DFT results

Ge₂TeCl₂ in P3̄m1 by r2SCAN+rVV10 => formation energy -0.48 eV/atom
TiAuB in Cmcm by r²SCAN => density 11.23 g/cm³, cohesive energy 5.48 eV/atom, states at Fermi level 0.36 per eV per atom
Ba₂ZrSnO₆ in P4/mmm by r²SCAN => volume 14.5 Å³/atom
MgAl₂B₆ in P6/mmm, no spin by PBE => density 3.00 g/cm³, cohesive energy 5.21 eV/atom, states at Fermi level 0.10 per eV per atom
WSSe, two-dimensional crystal, two layers, parallel, S over Se by LDA => binding energy of the two layers 0.081 J/m²
LiGe2N3 in Imm2 by r2SCAN+rVV10 => density 4.94 g/cm³, cohesive energy 4.50 eV/atom
3R-MoS2 in R3m, sheet, 3 layers by PBE+D3(BJ) => cleavage energy 0.55 J/m2
Li₄WO₅ in I4/m by HSE06 => theoretical least direct gap 4.31 eV, density 5.48 g/cm³; vs experimental value: Li4WO5 (P-1): optical gap = 4.12 eV (powder, absorption onset in UV-Vis diffuse reflectance)
ScRuP in P-62m by r2SCAN+rVV10 => highest plasma frequency of any direction 6.85 eV, difference between the highest and the lowest plasma frequency 5.31 eV
cubic aluminum monophosphide, -3% uniaxial strain along [110] by GFN1-xTB (tight binding) => volume 21.2 Å³/atom
NaH2S(SeH) in P21 by a fit to the RPA's screening (on r2SCAN's bands) => inverse range of the screening 1.13 Å⁻¹
NaNiF3 in Pnma by r²SCAN => volume 11.2 Å³/atom; vs experimental value: volume = 11.42 Å³/atom (diffraction)
TiO2-II in Pbcn by r²SCAN => density 4.33 g/cm³, energy above competing phases 8 meV/atom, cohesive energy 6.77 eV/atom; vs experimental value: density = 4.37 g/cm³ (srilankite); TiO2 (phase not stated): cohesive energy = 1913 kJ/mol (atomisation enthalpy at 298 K)
AlSeBr in P21/c by r2SCAN+rVV10 => density 3.71 g/cm³, energy above competing phases -18 meV/atom, cohesive energy 3.77 eV/atom; vs experimental value: AlSeBr (monoclinic, P21/m): density = 2.98 g/cm³
ZnTe, doped with 10^17.9 cm⁻³ P, grown at 700 °C with anion share 0.1 by VASP (PBEsol) (remark: in holes, at the solubility limit) => log10 of the doping limit per cm³ 20.05
ScPS in Pnma by r²SCAN => density 3.55 g/cm³, cohesive energy 5.03 eV/atom, states at Fermi level 0.01 per eV per atom
PbLa₄I₅ in C2/m by r²SCAN => net magnetic moment 0.00 μB/atom
ScVNi₂Ge₂ in P4̄m2 by r²SCAN => density 6.57 g/cm³, energy above competing phases 33 meV/atom, cohesive energy 4.88 eV/atom
Mo₃Al₅ in P4/mmm by PBEsol => lowest optical phonon at the zone centre (negative if imaginary) 95.28 cm⁻¹
Mn₂PtO₆ in C2/m by r²SCAN (remark: the magnetic order is undecided) => largest atomic moment 2.43 μB, magnetisation 0.00 T, size of the spin polarisation at Fermi level 95 %, lead of parallel spins over the best other order -35 meV per magnetic atom
InSiHS in P2₁/m by r2SCAN+rVV10 => density 3.02 g/cm³, energy above competing phases 145 meV/atom, cohesive energy 3.43 eV/atom
ScOBr in Pmmn by derived from diffusion Monte Carlo on cohesion (with LDA's fixed nodes, against r2SCAN+rVV10) => lowering of the cohesive energy by diffusion Monte Carlo 0.31 eV per atom
LuCuO₂ in P6₃/mmc by HSE06 => theoretical band gap 3.91 eV
Ga₃P₃H₂ in R3m, two-dimensional crystal, 1 layer by PBE+D3(BJ) => cleavage energy 0.34 J/m2